Computed values

| Formula | Symmetry | System | Functional | Remark | Result | lab value |
|---|---|---|---|---|---|---|
| RbAg3CdC6N6 | P312, #149 | - | HSE06 | - | theoretical bandgap 3.77 eV | - |
| Ca2Ir5B4 | Fmmm | (010) surface, ending in 2 B over 4 Ir | r2SCAN | - | work function φ 5.38 eV | - |
| KOCN | R3m | - | r²SCAN+SOC | - | spin splitting ΔEVB 0.00 meV; conduction-electron spin splitting 0.00 meV | - |
| Ir3PtAg | R3m | at 2.5 GPa | PBEsol | - | a-axis length 2.732 Å; unit cell dimension c 33.80 Å; density 20.06 g/cm3; mean nearest-neighbour (NN) spacing 2.692 Å; average nearest-neighbor distance at the 12-coordinate Ag site 2.778 Å | - |
| ordered FeAl1.5Ga0.5 | C2, #5 | (001)-plane biaxial strain: -1% | CHGNet 0.3.0 (machine-learned potential) | - | frequency of the lowest Γ-point optical mode (negative values denote imaginary frequencies) 54.66 cm-1 | - |
| wurtzite lithium iodide | - | - | PBEsol | - | theoretical bandgap 4.31 eV | LiI (P63mc): optical gap 6.12 eV (film, exciton spectrum) |
| P-3m1 HfS2(0001) on Fm-3m LiI(111) | - | - | r²SCAN+rVV10 | - | interfacial work of separation 0.26 J m⁻²; minimum atom–atom distance between film and substrate 2.72 Å; interface dipole Δ -0.08 eV | - |
| IrRhNbMg | F-43m, #216 | - | r2SCAN | elastically unstable | density 11.1 g/cm3 | - |
| V2Pd9In | P4/mmm | - | r2SCAN | - | plasma frequency 3.09 eV; rms electron group velocity at EF 3.26 ×10⁵ m/s; ρ0 × λ 18.8 ×10⁻¹⁶ Ω m²; ωp,min 1.40 eV; plasma frequency along the direction where it is highest 3.66 eV; ρ0λ along the best axis 13.8 ×10⁻¹⁶ Ω m² | - |
| I-42m Zr3GeO8(001) on P63mc GaN(10-10) | - | - | r²SCAN+rVV10 | - | interfacial work of separation 1.72 J m⁻²; minimum atom–atom distance between film and substrate 1.93 Å; interface dipole Δ 0.226 eV | - |
| GeSeS | P2_1/c, #14 | - | r²SCAN+rVV10 | - | Pugh's ductility index (B/G) 1.70; speed of sound (longitudinal) 2.82 km/s; sound velocity vT (shear mode) 1.62 km/s; average elastic wave velocity vm 1.80 km/s; Debye characteristic temperature 181 K; κ_min 0.39 W/mK | - |
| MoCr4N3 | P6_3/mmc, #194 | - | LAK | - | net spin moment 0.00 μB/atom | - |
| Ti2Si3 | Fdd2, #43 | - | PBEsol | - | enthalpy of formation -0.61 eV atom⁻¹ | - |
| Sr2NbN3 | C2/c | at 300 K | r2SCAN | - | median mean free path of heat carriers 18 nm; κ-weighted median phonon speed 2.5 km/s; median relaxation time of heat-carrying phonons 6.8 ps | - |
| Sr2BaS3 | P-3m1, #164 | p-type carriers | r²SCAN+SOC | - | Seebeck coefficient S at T = 900 K and doping concentration 1e+18 cm⁻³ 749 μV/K; Seebeck coefficient S at T = 900 K and doping concentration 1e+19 cm⁻³ 551 μV/K; Seebeck coefficient S at T = 900 K and doping concentration 1e+20 cm⁻³ 356 μV/K; Seebeck coefficient S at T = 900 K and doping concentration 1e+21 cm⁻³ 180 μV/K | - |
| Ti8C4Bi | C2/m, #12 | - | r2SCAN | - | ⟨ε2^inter⟩ (800–2500 nm) 33 | - |
| CuFe4Zr5 | P4/mmm, #123 | - | r2SCAN | - | density 7.36 g/cm3 | - |
| thallium(I) perchlorate | Pnma, #62 | - | r2SCAN | - | shear modulus 6.2 GPa; E 16.9 GPa; Poisson's ratio 0.37; density 5.04 g/cm3; K 20.8 GPa; universal anisotropy index A^U 1.5 | density 4.89 g/cm³ (288 to 298 K), bulk modulus 18 GPa |
| Eu3Sb4S9 | Pnma, #62 | - | r²SCAN+rVV10 | - | cell volume per atom 24.0 Å³/atom | volume 24.77 Å³/atom (diffraction) |
| Sr2V2O7 | C2/m | - | BLYP | - | theoretical minimum direct band gap 3.458 eV | Sr2V2O7 (P-1): band gap 2.97 eV (powder, UV-visible absorption edge) |
| HgCdSe2 | P-4m2 | - | r²SCAN+rVV10 | - | Pugh's ductility index (B/G) 4.00; speed of sound (longitudinal) 3.24 km/s; sound velocity vT (shear mode) 1.40 km/s; average elastic wave velocity vm 1.58 km/s; Debye characteristic temperature 154 K; κ_min 0.36 W/mK | - |
| ordered Ga0.75Al0.125In0.125As0.875Sb0.125 | Cm, #8 | - | r2SCAN | - | CBM effective mass 0.06 m_0 | - |
| AlMo4GeC2 | P-6m2, #187 | - | r2SCAN | - | Mo 4d projected DOS at the Fermi level (states/eV per Mo atom) 0.84; Al 3p projected DOS at the Fermi level (states/eV per Al atom) 0.15; Ge 4s projected DOS at the Fermi level (states/eV per Ge atom) 0.055; Ge 4p projected DOS at the Fermi level (states/eV per Ge atom) 0.21; C 2p projected DOS at the Fermi level (states/eV per C atom) 0.11 | - |
| GaCd2AgS4 | Pmn2_1, #31 | substitutional Sr impurity at the Ag site, growth conditions giving the lowest defect formation energy | r²SCAN with HSE06 band edges | further charges may be stable | formation energy (charge +1, Fermi level at VBM) -0.20 eV; formation energy (charge 0, Fermi level at VBM) 1.99 eV | - |